DFT results

r2SCAN predicts that Mg3Cu3S4Te2 [P3m1] (at 2 GPa) has a lattice constant a of 3.857 Å, a lattice constant c of 20.26 Å, a density of 4.116 g/cm³, a mean distance to the nearest neighbour of 2.367 Å, a shortest distance from S to its first shell of neighbours of 2.249 Å and a longest distance from S to its first shell of neighbours of 2.368 Å. r2SCAN+rVV10 gives C10H15N3O5 [P21, monoclinic] an energy above hull of 196 meV/atom, a cohesive energy of 4.65 eV/atom and a density of 1.56 g/cm³. r2SCAN predicts that Er3 F5 O2 [Pnma, orthorhombic] (calculated at 600 K) has a lattice thermal conductivity (a) of 1.8 W/(m K), a lattice thermal conductivity (b) of 1.3 W/(m K) and a lattice thermal conductivity (c) of 1.4 W/(m K). r2SCAN+U gives Fe1 O6 Sb1 V1 [P42nm, tetragonal] a vibrational free energy (50 K) of 74 meV/atom, a vibrational free energy (100 K) of 73 meV/atom, a vibrational free energy (200 K) of 67 meV/atom, a vibrational free energy (298 K) of 54 meV/atom, a vibrational free energy (600 K) of -21 meV/atom and a vibrational free energy (1000 K) of -174 meV/atom. r2SCAN+rVV10 gives I6 Pa1 Rb1 [C2/m, monoclinic] a volume of 47.0 Å³ per atom. r2SCAN gives La3 Pt8 Sb1 [R3m, rhombohedral] a states at the Fermi level of 0.54 per eV per atom. r2SCAN gives Ti3SnO8 [Immm] an energy above hull of 37 meV/atom, a cohesive energy of 6.26 eV/atom, a density of 4.98 g/cm³ and a formation energy with spin-orbit coupling of -2.923 eV/atom. a Pourbaix diagram (r2SCAN, with tabulated energies of ions and oxides) gives C1 N1 Ti2 [Imma, orthorhombic] (pH: 7) a driving force to decompose in water at pH 7 and 1.23 V of 4.62 eV per atom, a share of its atoms other than O and H that dissolve or leave as gas at pH 7 and 1.23 V of 50 % and a volume of the solids with oxygen that it turns into at pH 7 and 1.23 V, over its own of 1.6. r2SCAN+rVV10 predicts that tetragonal CuGaSe2 (110) with a tetragonal BaHI (001) overlayer has a work of separation of 0.165 J/m², a shortest distance across of 3.61 Å and an interface dipole of -0.0407 eV. r2SCAN+rVV10 gives Ac1 I4 Tl1 [C2/m, monoclinic] an energy above hull of 94 meV/atom, a cohesive energy of 3.38 eV/atom, a density of 5.42 g/cm³ and a formation energy with spin-orbit coupling of -1.336 eV/atom. r2SCAN gives Cr1 Hf2 Pt9 [P4/mmm, tetragonal] a shear modulus of 103 GPa, a Young's modulus of 270 GPa, a Poisson ratio of 0.31, a density of 19.1 g/cm³, a hydrostatic bulk modulus of 242 GPa and a universal anisotropy index of 0.34. PET-OMat-S (machine-learned potential) gives Ba4 Li1 Pt1 [C2/m, monoclinic] (remark: without LO-TO splitting) a highest zone-center phonon of 244 cm⁻¹. r2SCAN+rVV10 shifted to the HSE06 gap predicts that GaTe [C2/m] has a calculated onset above band gap of 0.52 eV, an onset of direct absorption at 10 per μm of 2.74 eV, a direct absorption at 589 nm of 5.4 per μm and an efficiency of an ideal solar cell 0.5 μm thick by direct absorption of 17.6 %. r2SCAN+rVV10 gives Li2 O3 Po1 [Cmme, orthorhombic] a field gradient Vzz (Li) of -0.035 ×10²¹ V/m², a field gradient's asymmetry (Li) of 0.11, a quadrupole coupling size (Li) of 0.034 MHz, a highest NQR line (Li) of 0.017 MHz, a field gradient Vzz (Po) of -80.1 ×10²¹ V/m² and a field gradient's asymmetry (Po) of 0.76. r2SCAN predicts that As2 Mg1 Ni4 [P42/mnm, tetragonal] has a formation energy of -0.32 eV per atom. r2SCAN gives SrCu4Ga4 [I4/m] a reflectance (450 nm) of 64 %, a reflectance (550 nm) of 65 %, a reflectance (633 nm) of 64 % and a reflectance (650 nm) of 64 %. r2SCAN predicts that Mn2 Sn1 Ti2 [Cmmm, orthorhombic] has a log moment slope with log volume of 1.28 and a hydrostatic bulk modulus of 68.6 GPa. r2SCAN gives F7 K3 Th1 [Cm, monoclinic] a calculated least direct gap of 6.91 eV and a calculated band gap with spin-orbit coupling of 6.62 eV. WC predicts that Mg2 O4 Pb1 [C2/m, monoclinic] (remark: doubtful) has a hole mass (harmonic mean over directions) of 2.215 m_e. r2SCAN+U gives PaHfMoO6 [P-31c] a largest spin moment within a sphere of 1.87 μB, a mean spin splitting in the top 1 eV of filled states of 0.012 eV, a mean spin splitting in the bottom 1 eV of empty states of 0.011 eV and a best other order less best altermagnet of 0.1 meV per magnetic atom. In the lab, Cu2ZnSiS4 (Pmn21) shows a band gap of 3.04 eV (orthorhombic, wurtzite-derived). HSE06 gives wurtz-stannite CZSiS a calculated band gap of 2.67 eV. PBEsol gives the (0001) face of C2 Hf3 Sb2 [P-3m1, trigonal] a work function of 4.65 eV. r2SCAN+rVV10 gives Ac3 Pu1 Rb4 S8 [R-3m, rhombohedral] an electron effective mass of 13.00 electron masses. r2SCAN predicts that Ca4YZn5 [P4/mmm] has a wavelength (dip in reflectance) of 580 nm and a reflectance (dip in reflectance) of 44 %. r2SCAN with HSE06 band edges predicts that O on F's site in CsBF4 [Pnma] (site 4c at 0.12 0.25 0.56) has a transition level below conduction band (+2/+1) of 9.44 eV, a transition level above valence band (+1/0) of 1.83 eV, a transition level below conduction band (+1/0) of 8.21 eV, a transition level above valence band (0/-1) of 5.26 eV and a transition level below conduction band (0/-1) of 4.78 eV. r2SCAN predicts that Ge2 Pt1 Sn1 Sr1 [I4mm, tetragonal] has a states at Fermi level with spin-orbit coupling of 0.33 per eV per atom. r2SCAN predicts that Nb3Co3Al2 [R32] has a density of states within about 0.2 eV of the Fermi level of 0.760 states/eV per atom. r2SCAN with spin–orbit coupling predicts that holes in Ba2ZrSe2S2 [I4/mmm] (remark: The undoped crystal's own electrons and holes change the coefficient by 10 μV/K or more up to 10¹⁸ per cm³ at 600 K and up to 10¹⁹ at 900 K, and the second set's often at heavier doping and lower temperature too. Those values, of which some even have their sign reversed, hang on the gap, and on giving electrons and holes the same relaxation time. r2SCAN usually makes a gap too narrow. HSE06 gives these bands a gap of 1.03 eV) has a Seebeck coefficient at 300 K (doping 1e+18 per cm³) of 515 μV/K, a Seebeck coefficient at 300 K (doping 1e+19 per cm³) of 325 μV/K, a Seebeck coefficient at 300 K (doping 1e+20 per cm³) of 183 μV/K and a Seebeck coefficient at 300 K (doping 1e+21 per cm³) of 76 μV/K. r2SCAN with spin–orbit coupling predicts that Sr2CuInO3S [P4/nmm] (remark: The undoped crystal's own electrons and holes change the coefficient by 10 μV/K or more up to 10¹⁸ per cm³ at 900 K, and the second set's often at heavier doping and lower temperature too. Those values hang on the gap, and on giving electrons and holes the same relaxation time. r2SCAN usually makes a gap too narrow. HSE06 gives these bands a gap of 2.00 eV) has a undoped conductivity over relaxation time (a, 600 K) of 7.9e-05 ×10¹⁸ per Ω m s, a undoped conductivity over relaxation time (a, 900 K) of 0.0061 ×10¹⁸ per Ω m s, a undoped conductivity over relaxation time (c, 600 K) of 4.5e-05 ×10¹⁸ per Ω m s and a undoped conductivity over relaxation time (c, 900 K) of 0.0032 ×10¹⁸ per Ω m s. r2SCAN+rVV10 gives Co1 Cs2 Pd2 S4 [Fmmm, orthorhombic] a mean Bader charge (Cs) of 0.80 e, a mean Bader charge (Co) of 0.66 e, a mean Bader charge (Pd) of 0.25 e and a mean Bader charge (S) of -0.69 e. r2SCAN+rVV10 predicts that the (101) surface of KSn(C2O4)F [P21/c] (ending in 2 O (out of 3 O) over SnC, C, O (out of 3 O) and OF, from the bulk band edges) has a surface ionization energy of 6.09 eV. G0W0 with spin-orbit coupling gives As11 Bi5 O23 [P1, triclinic] a calculated band gap of 3.41 eV.